{"compound": "C9H10N4O3", "space_group": "P-1", "method": "r2SCAN+rVV10", "cell volume per atom [Å3/atom]": 9.4}
{"compound": "B20 chromium monosilicide", "system": "+1.5% biaxial strain in the (111) plane", "measured": "unstrained CrSi (P213): volume 12.33 Å³/atom (diffraction)", "method": "PET-OMAD-S (machine-learned potential)", "cell volume per atom [Å3/atom]": 12.0}
{"compound": "BaCo2Ge2", "space_group": "I4/mmm", "method": "r²SCAN", "cell volume per atom [Å3/atom]": 19.6}
{"compound": "hexagonal neodymium hydroxide", "method": "r²SCAN", "cell volume per atom [Å3/atom]": 9.6}
{"compound": "MgAl2O4", "space_group": "Cmcm", "system": "+3.6% biaxial strain in the (001) plane", "measured": "unstrained MgAl2O4 (Fd-3m): volume 9.45 Å³/atom (diffraction)", "method": "rigid-ion Morse (force field)", "cell volume per atom [Å3/atom]": 8.9}
{"compound": "lithium nitride", "space_group": "Pm-3m", "measured": "Li3N (P6/mmm): volume 11.36 Å³/atom (diffraction)", "method": "HSE06", "cell volume per atom [Å3/atom]": 14.3}
{"compound": "HgAlGa3Sb4Te", "space_group": "Pm", "method": "GGA-PBEsol", "cell volume per atom [Å3/atom]": 29.9}
{"compound": "VZrS4", "space_group": "P2/m", "method": "r2SCAN+D3(BJ)", "cell volume per atom [Å3/atom]": 20.0}